Laboratory data

Task: give the experimental result for K2V2CoO7 (P-421m, 24 atoms per cell, powder X-ray diffraction).
Answer: conventional cell volume 398.6 Å³

Q: What conventional cell volume has been measured for K2Hg(CN)4 (spinel, Fd-3m, Z = 8)?
A: 2097 Å³.

Task: give the experimental result for NH9FeC2P2O7 (P-1, Z = 2, 293 K, diffraction).
Answer: conventional cell volume 402.7 Å³

Task: give the experimental result for MnMg6O8 (ordered defect NaCl superlattice, cubic, Fm-3m, Z = 4).
Answer: conventional cell volume 588.5 Å³

Task: give the experimental result for Sr3Ti2O7 (I4/mmm, 24 atoms per cell, X-ray and neutron powder diffraction).
Answer: conventional cell volume 308.8 Å³

Task: give the experimental result for SrSnO3 (Pnma, 20 atoms per cell, diffraction).
Answer: conventional cell volume 261.4 Å³

Task: give the experimental result for AgInS2 (chalcopyrite, L.T., I-42d, 16 atoms per cell, 298 K).
Answer: conventional cell volume 380.1 Å³

Task: give the experimental result for GaN (wurtzite, P63mc, 4 atoms per cell, quoted experimental value).
Answer: conventional cell volume 45.67 Å³

Task: give the experimental result for CaIrO3 (Cmcm, 20 atoms per cell).
Answer: conventional cell volume 225.9 Å³

Task: give the experimental result for PbO2 (β, rutile, P42/mnm, 6 atoms per cell).
Answer: conventional cell volume 81.61 Å³

Task: give the experimental result for Yb3Ge8 (P-1, 22 atoms per cell, diffraction).
Answer: conventional cell volume 464.3 Å³

Task: give the experimental result for FeN (γ″, zincblende, F-43m, 8 atoms per cell).
Answer: conventional cell volume 81.18 Å³

Task: give the experimental result for NiH2C2N4 (Pnnm, Z = 2, 293 K, diffraction).
Answer: conventional cell volume 182.9 Å³

Q: What conventional cell volume has been measured for Ca10Ge3Pt7 (P63/mcm, 40 atoms per cell, 293 K, diffraction)?
A: 932.8 Å³.

Task: give the experimental result for C8H8I2NO2Rh (P-1, Z = 2, 150 K, diffraction).
Answer: conventional cell volume 646.6 Å³

Task: give the experimental result for Yb2Sn2O7 (Fd-3m, 88 atoms per cell, powder).
Answer: conventional cell volume 1086 Å³

Task: give the experimental result for CdFe2Sb2(PO4)6 (R-3, hexagonal axes, Z = 3, 295 K, powder X-ray diffraction).
Answer: conventional cell volume 1316 Å³

Q: What conventional cell volume has been measured for Nd4Re2O11 (P42/n, Z = 4, Guinier-Hägg powder XRD)?
A: 900 Å³.

Q: What conventional cell volume has been measured for K3Nb3B2O12 (Pmc21, Z = 4, diffraction)?
A: 1053 Å³.

Q: What conventional cell volume has been measured for Sr2RuO4 (K2NiF4 type, I4/mmm, Z = 2)?
A: 190.8 Å³.

Q: What conventional cell volume has been measured for Nd2Mo4O15 (P-1, Z = 3, diffraction)?
A: 987.3 Å³.

Task: give the experimental result for MnNiSb (MgAgAs type, F-43m, Z = 4).
Answer: conventional cell volume 206.9 Å³

Q: What conventional cell volume has been measured for GaSb (sphalerite, F-43m, Z = 4, single crystal, whisker, electron diffraction)?
A: 224.8 Å³.

Task: give the experimental result for SrSnO3 (Pnma, 20 atoms per cell, powder XRD).
Answer: conventional cell volume 262.5 Å³